- BaSi4O9 (P-6c2), C on O's site, site 6k at 0.4 0.26 0.25: hybrid DFT (HSE06) (remark: further charges may be stable) (-1/-2) charge transition level above the VBM 4.56 eV, (-1/-2) charge transition level below the CBM 1.63 eV
- Al7 F1 O16 Sr6 (I-42d), O_F center: r2SCAN with HSE06 band edges (remark: further charges may be stable) number of unpaired electrons per defect of charge 0 1, number of unpaired electrons per defect of charge -1 0.00
- Ba2 O6 Sb1 Sc1 (Fm-3m), holes: r2SCAN + SOC thermoelectric power (TEP) at 900 K with doping of 1e+18 per cubic centimetre 844 μV K⁻¹, thermoelectric power (TEP) at 900 K with doping of 1e+19 per cubic centimetre 645 μV K⁻¹, thermoelectric power (TEP) at 900 K with doping of 1e+20 per cubic centimetre 447 μV K⁻¹, thermoelectric power (TEP) at 900 K with doping of 1e+21 per cubic centimetre 249 μV K⁻¹
- Co2FeGa (Fm-3m): B3LYP local spin moment on Co 1.29 μ_B, local spin moment on Fe 3.08 μ_B
- O4 W1 Zn1 (C2/c), at a temperature of 600 K: r2SCAN+rVV10 median free path ℓ of the phonons that carry heat 11 nm, median phonon group velocity (heat-carrying modes) 2.4 km/s, median phonon lifetime (heat-carrying modes) 4.7 ps
- Rh (111) in contact with LaScO3 (100): r2SCAN+rVV10 (remark: this method failed a lab check: a work of adhesion's change between two substrates) work of separation 1.61 J/m², W_adh (upper limit 2 × metal surface energy) 1.61 J/m², equilibrium contact angle 113 °
- magnesite (MgCO3) (R-3c), interstitial Mg: r2SCAN with HSE06 band edges (remark: further charges may be stable) (+2/+1) charge transition level above the VBM 3.26 eV, (+2/+1) charge transition level below the CBM 3.91 eV, (+1/0) charge transition level above the VBM 4.80 eV, donor ionization energy (+1/0) 2.37 eV
- B3 Co1 Fe4 (Fmm2): r2SCAN+DMFT at 600 K with a fixed double counting, paramagnetic E_g (DMFT, paramagnetic) 0.0 eV
- C2 O1 Se3 Y6 (C2/m): DFT (r2SCAN) average interband dielectric loss factor ε″ over the 800–2500 nm band 4.0
- MgIn2Se4 (I-42m), -0.8% biaxial strain in the (110) plane: hybrid DFT (HSE06) lowest q = 0 optical phonon frequency ν_opt (minus sign if imaginary) 65.98 cm-1
- Al1 Ba2 Ga1 Sn2 Zn4 (Amm2): DFT-PBEsol theoretical VBM–CBM gap 0.00 eV
- Al2 Ni1 Tb1 (Cmcm): DFT (r2SCAN) electron-phonon resistivity at 300 K 22.0 uOhm cm
- Ca1 F6 Pd1 (Fm-3m): DFT-PBEsol V/N 17.6 Å3/atom; vs experiment: Ca1 F6 Pd1 (R-3): volume = 14.18 Å³/atom (diffraction)
- Hg4 K3 (Immm): DFT (r2SCAN) product of resistivity and electron mean free path along the least favourable axis 38.0 ×10⁻¹⁶ Ω m²
- Ba2 Ir1 Ni1 (R3m): HSE06+D3(BJ) (remark: doubtful: the run may have ended in a false, metastable or unconverged electronic or spin state) lowest q = 0 optical phonon frequency ν_opt (minus sign if imaginary) -72.29 cm-1
- O3 Sc1 V1 (Ibca): r2SCAN+U formation energy per atom -3.22 eV/atom